DFT results

tetragonal CoPtRu₂Al₄ (P4mm), with the lattice vectors of CoPtNi₂Al₄
functional: PBEsol+DMFT
largest lasting moment of a d shell in the paramagnet: 0.190 μB
largest instantaneous moment of a d shell: 1.343 μB
mass enhancement of the quasiparticles: 1.244

Ca3PdPt6B2 (R-3m)
functional: r2SCAN
field gradient Vzz (Pd): -11.2 ×10²¹ V/m²
field gradient's asymmetry (Pd): 0.00
quadrupole coupling size (Pd): 179 MHz
highest NQR line (Pd): 53.8 MHz
field gradient's asymmetry (B): 0.00

amorphous Ge27As22Se51
functional: r2SCAN+rVV10
remark: a learned potential made the glass
harmonic heat capacity (500 K): 0.320 J/(g K)
harmonic heat capacity (600 K): 0.322 J/(g K)

monoclinic SrAg₂NiCl₈ (P2/m)
functional: r2SCAN+U+rVV10
formation energy: -1.12 eV per atom

cubic HoNiSb (110)/hexagonal MoTe₂ (0001) stack
functional: r2SCAN+rVV10
work of separation: 0.776 J/m²
shortest distance across: 2.51 Å
interface dipole: -0.500 eV

CsCl-type MnPd, under biaxial strain of -1.2% in the (001) plane
functional: PBEsol
remark: not the ground state
density of states within about 0.2 eV of the Fermi level: 0.560 states/eV per atom
spin polarisation near the Fermi level: -53.70 %
largest spin moment on one atom: 3.962 μB
mean in-plane stress, positive in tension: 0.646 GPa
measured: unstrained MnPd (P4/mmm): ordered moment = 4.4 μB (for Mn, neutron diffraction)

AlN (101̄0) contacted by Pb
functional: r2SCAN
interface energy: 2.10 J/m²

triclinic copper(II) tungstate (P1̄)
functional: HSE06
calculated band gap: 3.91 eV
measured: CuWO4 (triclinic, wolframite-related, P-1): band gap = 2.3 eV (300 K, optical absorption)

tetragonal La₂Ir₃AgAs₄ (P4̄m2)
functional: r2SCAN
formation energy: -0.82 eV per atom

monoclinic hafnium dioxide (P2₁/c), pair made of O-site C and O-site F
functional: r2SCAN
remark: C_O–F_O(+7) has rearranged away from the named sites; C_O–F_O(+7) may not be converged; C_O–F_O(+5) may not be converged
transition level above valence band (+7/+5): 1.05 eV

monoclinic SrCaMnRuO₆ (P2₁)
functional: HSE06
calculated band gap: 0.16 eV

orthorhombic MgSiAsP (I2₁2₁2₁), As-site O, at the defect's most favorable μ limit
functional: r2SCAN with HSE06 band edges
formation energy with Fermi level at valence band top (charge +1): 1.29 eV
formation energy with Fermi level at valence band top (charge 0): 2.28 eV
formation energy with Fermi level at valence band top (charge -1): 3.58 eV

KBaGdMo3O12 (C2)
functional: r2SCAN
quadrupole coupling size (Ba): 39.7 MHz
highest NQR line (Ba): 22.4 MHz

tetragonal Pt₂AgZn (P4/mmm)
functional: r2SCAN
nearest neighbours (Pt–Zn): 2.63 Å
nearest neighbours (Ag–Ag): 2.84 Å

orthorhombic YSc₅Rh₆ (Cmmm)
functional: r2SCAN
formation energy: -1.02 eV per atom

cubic Na₈SeO₃ (Pm3̄m)
functional: PET-OMAD-S (machine-learned potential)
shear modulus (Hill average): 21.46 GPa
Young's modulus (Hill average): 54.06 GPa
highest zone-centre vibration of the computed cell: 325.9 cm⁻¹
Poisson's ratio (Hill average): 0.260
longitudinal speed of sound in a polycrystal: 5.116 km/s
transverse speed of sound in a polycrystal: 2.915 km/s

Sc₀.₇₅Bi₀.₂₅VO₄ (I4₁/amd), random mixed crystal
functional: HSE06
calculated band gap with spin-orbit coupling: 3.77 eV

BaAgCmSe3 (Cmcm)
functional: r2SCAN+rVV10
sizes of spin moments (with spin-orbit coupling, Cm): 6.58 μB

orthorhombic RbAgMnSe₂ (Cmme)
functional: r2SCAN with spin–orbit coupling
magnetic anisotropy constant: 0.18 MJ/m³
magnetic anisotropy energy: 0.15 meV per magnetic atom

orthorhombic Ga₆AlPSb₆ (Imm2)
functional: SevenNet-0 (machine-learned potential)
volume: 28.5 Å³ per atom

orthorhombic ZnBeTe₂ (Pmn2₁)
functional: r2SCAN and r2SCAN+rVV10
static dielectric constant: 9.3

tetragonal Sr₃SnTe₄ (P4/mmm)
functional: HSE06
calculated band gap: 1.18 eV

Y8CoIr2 (C2/m)
functional: r2SCAN
elastic constant (C46): 4.4 GPa

orthorhombic W₃RhB₃ (Cmcm)
functional: r2SCAN
remark: metallic, and in good metals electrons carry most of the heat
bulk over shear modulus: 1.86
longitudinal sound speed: 6.29 km/s
transverse sound speed: 3.52 km/s
mean sound speed: 3.92 km/s
Debye temperature: 526 K
minimum lattice thermal conductivity: 1.5 W/(m K)